{"compound": "AgAlO₂ (silver aluminum oxide)", "space_group": "P6₃/mmc, hexagonal", "method": "PET-OMAD-S (machine-learned potential)", "lowest optical phonon at the zone centre (negative if imaginary) [cm⁻¹]": 53.38, "mean linear thermal expansion coefficient at 300 K [10⁻⁶/K]": 7.613, "thermal expansion coefficient across the c axis at 300 K [10⁻⁶/K]": 9.617, "thermal expansion coefficient along the c axis at 300 K [10⁻⁶/K]": 3.604, "mean Grüneisen parameter at 300 K": 1.322, "heat capacity at constant pressure at 300 K [J/(mol K)]": 74.72}
{"compound": "Mg₂PtAg", "space_group": "Fm-3m, cubic", "method": "r2SCAN", "lowest optical phonon at the zone centre (negative if imaginary) [cm⁻¹]": 90.73, "mean linear thermal expansion coefficient at 300 K [10⁻⁶/K]": 16.21, "mean Grüneisen parameter at 300 K": 2.075, "heat capacity at constant pressure at 300 K [J/(mol K)]": 97.08, "entropy at 298.15 K [J/(mol K)]": 144.52}
{"compound": "RuSi (ruthenium monosilicide)", "space_group": "Pnma, orthorhombic", "method": "PET-OMAD-S (machine-learned potential)", "lowest optical phonon at the zone centre (negative if imaginary) [cm⁻¹]": 137.9, "mean linear thermal expansion coefficient at 300 K [10⁻⁶/K]": 6.929, "mean Grüneisen parameter at 300 K": 1.714, "heat capacity at constant pressure at 300 K [J/(mol K)]": 43.76, "entropy at 298.15 K [J/(mol K)]": 45.58}
{"compound": "CuBTe2", "space_group": "I-42d", "method": "PBEsol", "lowest optical phonon at the zone centre (negative if imaginary) [cm⁻¹]": 67.69, "mean linear thermal expansion coefficient at 300 K [10⁻⁶/K]": 7.843, "mean Grüneisen parameter at 300 K": 1.095, "heat capacity at constant pressure at 300 K [J/(mol K)]": 88.04, "entropy at 298.15 K [J/(mol K)]": 124.00}
{"compound": "MgCd3Se2Te2", "space_group": "Cmm2", "method": "PBEsol", "lowest optical phonon at the zone centre (negative if imaginary) [cm⁻¹]": 36.12, "mean linear thermal expansion coefficient at 300 K [10⁻⁶/K]": 3.358, "mean Grüneisen parameter at 300 K": 0.348, "heat capacity at constant pressure at 300 K [J/(mol K)]": 192.08, "entropy at 298.15 K [J/(mol K)]": 347.28}
{"compound": "GaB2NAs2", "space_group": "P3m1", "method": "PET-OMAD-S (machine-learned potential)", "lowest optical phonon at the zone centre (negative if imaginary) [cm⁻¹]": 95.02, "mean linear thermal expansion coefficient at 300 K [10⁻⁶/K]": 4.882, "thermal expansion coefficient across the c axis at 300 K [10⁻⁶/K]": 5.374, "thermal expansion coefficient along the c axis at 300 K [10⁻⁶/K]": 3.898, "mean Grüneisen parameter at 300 K": 0.867, "heat capacity at constant pressure at 300 K [J/(mol K)]": 106.62}
{"compound": "MoAs₂ (molybdenum diarsenide)", "space_group": "C2/m, monoclinic", "system": "C2/m before relaxation", "method": "r2SCAN", "lowest optical phonon at the zone centre (negative if imaginary) [cm⁻¹]": 141.7, "mean linear thermal expansion coefficient at 300 K [10⁻⁶/K]": 8.177, "mean Grüneisen parameter at 300 K": 1.602, "heat capacity at constant pressure at 300 K [J/(mol K)]": 70.98, "entropy at 298.15 K [J/(mol K)]": 87.90}
{"compound": "C54 RuAl₂", "method": "LDA", "lowest optical phonon at the zone centre (negative if imaginary) [cm⁻¹]": 135.5, "mean linear thermal expansion coefficient at 300 K [10⁻⁶/K]": 7.881, "mean Grüneisen parameter at 300 K": 1.683, "heat capacity at constant pressure at 300 K [J/(mol K)]": 64.77, "entropy at 298.15 K [J/(mol K)]": 64.44, "measured": "heat capacity = 62.01 J/(mol K) (orthorhombic TiSi2 type, ceramic, 300 K, laser flash)"}
{"compound": "NbMo₃", "space_group": "P4/mmm, tetragonal", "method": "r2SCAN", "lowest optical phonon at the zone centre (negative if imaginary) [cm⁻¹]": 144.8, "mean linear thermal expansion coefficient at 300 K [10⁻⁶/K]": 4.987, "thermal expansion coefficient across the c axis at 300 K [10⁻⁶/K]": 4.636, "thermal expansion coefficient along the c axis at 300 K [10⁻⁶/K]": 5.689, "mean Grüneisen parameter at 300 K": 1.548, "heat capacity at constant pressure at 300 K [J/(mol K)]": 94.32}
{"compound": "CuGaS₂ (copper gallium disulfide)", "space_group": "Cc, monoclinic", "method": "PBEsol", "remark": "doubtful: it relaxed to a cell whose proportions differ from the given one's by over 8%", "lowest optical phonon at the zone centre (negative if imaginary) [cm⁻¹]": 83.70, "mean linear thermal expansion coefficient at 300 K [10⁻⁶/K]": 7.839, "mean Grüneisen parameter at 300 K": 1.010, "heat capacity at constant pressure at 300 K [J/(mol K)]": 90.16, "entropy at 298.15 K [J/(mol K)]": 117.00, "measured": "CuGaS2 (I-42d): linear thermal expansion coefficient = 7.7 10⁻⁶/K, heat capacity = 89.2 J/(mol K) (single crystal)"}
{"compound": "InGa₃Al₂As₆", "space_group": "Pmm2, orthorhombic", "method": "r2SCAN", "lowest optical phonon at the zone centre (negative if imaginary) [cm⁻¹]": 49.12, "mean linear thermal expansion coefficient at 300 K [10⁻⁶/K]": 5.219, "mean Grüneisen parameter at 300 K": 0.691, "heat capacity at constant pressure at 300 K [J/(mol K)]": 275.4, "entropy at 298.15 K [J/(mol K)]": 379.9}
{"compound": "ordered Ga₀.₅Al₀.₅P₀.₅Sb₀.₅", "space_group": "P-4m2, tetragonal", "method": "r2SCAN", "lowest optical phonon at the zone centre (negative if imaginary) [cm⁻¹]": 58.29, "mean linear thermal expansion coefficient at 300 K [10⁻⁶/K]": 5.253, "mean Grüneisen parameter at 300 K": 0.717, "heat capacity at constant pressure at 300 K [J/(mol K)]": 44.86, "entropy at 298.15 K [J/(mol K)]": 58.24}